## TiPt8 (space group I4/mmm), at 600 K
DFT-r2SCAN results
remark: metallic, and in good metals electrons carry most of the heat; by r2SCAN, their part is 60 W/(m K) at 300 K; the lattice part leaves out scattering by electrons, so may be too high
a-axis lattice thermal conductivity: 2.5 W/mK
b-direction phonon thermal conductivity kph: 2.5 W/mK
κ_lat (c axis): 2.9 W/mK

## SnIrSe (space group P2_1/c), 600 K
DFT-r2SCAN results
lattice thermal conductivity κL: 6.8 W/mK
lattice thermal conductivity κ_pure of isotopically pure material: 6.9 W/mK
κph with boundary scattering for 100 nm grains: 4.1 W/mK
thermal diffusivity α (lattice only): 3.4 mm²/s
CV: 2.01 MJ/(m³ K)
anharmonic phonon linewidth as a percentage of phonon frequency (weighted by heat capacity): 1.0

## BaVO2(PO4) (space group P21/c), at 600 K
DFT-r2SCAN results
lattice thermal conductivity κL: 1.1 W/mK
lattice thermal conductivity κ_pure of isotopically pure material: 1.2 W/mK
κph with boundary scattering for 100 nm grains: 1.1 W/mK
thermal diffusivity α (lattice only): 0.43 mm²/s
CV: 2.65 MJ/(m³ K)
anharmonic phonon linewidth as a percentage of phonon frequency (weighted by heat capacity): 5.6

## CuAuGa2O4 (space group P-6m2), 600 K
DFT-r2SCAN results
a-axis lattice thermal conductivity: 8.3 W/mK
b-direction phonon thermal conductivity kph: 8.3 W/mK
κ_lat (c axis): 9.3 W/mK

## ZnFeSi2O6 (space group C2/c), 300 K
r2SCAN+U results
lattice thermal conductivity κL: 5.3 W/mK
lattice thermal conductivity κ_pure of isotopically pure material: 5.3 W/mK
κph with boundary scattering for 100 nm grains: 3.9 W/mK
thermal diffusivity α (lattice only): 2.1 mm²/s
CV: 2.47 MJ/(m³ K)
anharmonic phonon linewidth as a percentage of phonon frequency (weighted by heat capacity): 2.1

## GeSb2Te4 (space group R3m), at 300 K
r2SCAN+rVV10 results
lattice thermal conductivity κL: 1.3 W/mK
lattice thermal conductivity κ_pure of isotopically pure material: 1.4 W/mK
κph with boundary scattering for 100 nm grains: 1.1 W/mK
thermal diffusivity α (lattice only): 1.0 mm²/s
CV: 1.29 MJ/(m³ K)
anharmonic phonon linewidth as a percentage of phonon frequency (weighted by heat capacity): 2.6
measured: GeSb2Te4 (alloy, R-3m): thermal conductivity 0.4 W/(m K) (along c, 300 K, less the electrons' part, total conductivity less Wiedemann-Franz electronic part)

## Gd6WO12 (space group R-3), 300 K
DFT-r2SCAN results
a-axis lattice thermal conductivity: 3.7 W/mK
b-direction phonon thermal conductivity kph: 3.7 W/mK
κ_lat (c axis): 4.7 W/mK

## Li4SrP2 (space group R-3m), 300 K
DFT-r2SCAN results
lattice thermal conductivity κL: 3.7 W/mK
lattice thermal conductivity κ_pure of isotopically pure material: 3.8 W/mK
κph with boundary scattering for 100 nm grains: 2.6 W/mK
thermal diffusivity α (lattice only): 1.9 mm²/s
CV: 1.99 MJ/(m³ K)
anharmonic phonon linewidth as a percentage of phonon frequency (weighted by heat capacity): 2.3

## Gd2Hf2O5S2 (space group I4/mmm), 300 K
DFT-r2SCAN results
lattice thermal conductivity κL: 6.9 W/mK
lattice thermal conductivity κ_pure of isotopically pure material: 7.0 W/mK
κph with boundary scattering for 100 nm grains: 4.3 W/mK
thermal diffusivity α (lattice only): 3.4 mm²/s
CV: 2.06 MJ/(m³ K)
anharmonic phonon linewidth as a percentage of phonon frequency (weighted by heat capacity): 2.5

## AlSbO3 (space group R-3), at 300 K
r2SCAN+rVV10 results
lattice thermal conductivity κL: 31 W/mK
lattice thermal conductivity κ_pure of isotopically pure material: 31 W/mK
κph with boundary scattering for 100 nm grains: 10 W/mK
thermal diffusivity α (lattice only): 15 mm²/s
CV: 2.11 MJ/(m³ K)
anharmonic phonon linewidth as a percentage of phonon frequency (weighted by heat capacity): 1.0

## AgHg2GaS4 (space group I-42m), 300 K
DFT-r2SCAN results
lattice thermal conductivity κL: 0.38 W/mK
lattice thermal conductivity κ_pure of isotopically pure material: 0.39 W/mK
κph with boundary scattering for 100 nm grains: 0.36 W/mK
thermal diffusivity α (lattice only): 0.24 mm²/s
CV: 1.62 MJ/(m³ K)
anharmonic phonon linewidth as a percentage of phonon frequency (weighted by heat capacity): 8.0

## Cu3NbTe2Se2 (space group Cmm2), 600 K
r2SCAN+rVV10 results
lattice thermal conductivity κL: 2.5 W/mK
lattice thermal conductivity κ_pure of isotopically pure material: 2.5 W/mK
κph with boundary scattering for 100 nm grains: 1.6 W/mK
thermal diffusivity α (lattice only): 1.5 mm²/s
CV: 1.71 MJ/(m³ K)
anharmonic phonon linewidth as a percentage of phonon frequency (weighted by heat capacity): 3.5

## SnP2Se6 (space group R3), at 600 K
r2SCAN+rVV10 results
lattice thermal conductivity κL: 1.1 W/mK
lattice thermal conductivity κ_pure of isotopically pure material: 1.1 W/mK
κph with boundary scattering for 100 nm grains: 0.87 W/mK
thermal diffusivity α (lattice only): 0.71 mm²/s
CV: 1.55 MJ/(m³ K)
anharmonic phonon linewidth as a percentage of phonon frequency (weighted by heat capacity): 3.7

## Cu2ZnGeTe2S2 (space group C2), 300 K
DFT-r2SCAN results
a-axis lattice thermal conductivity: 6.4 W/mK
b-direction phonon thermal conductivity kph: 6.4 W/mK
κ_lat (c axis): 6.4 W/mK

## TeSe3O (space group P1), 300 K
r2SCAN+rVV10 results
a-axis lattice thermal conductivity: 0.61 W/mK
b-direction phonon thermal conductivity kph: 0.70 W/mK
κ_lat (c axis): 0.55 W/mK

## Y2S3 (yttrium sulfide) (space group Pnma), 600 K
DFT-r2SCAN results
a-axis lattice thermal conductivity: 1.6 W/mK
b-direction phonon thermal conductivity kph: 2.4 W/mK
κ_lat (c axis): 1.7 W/mK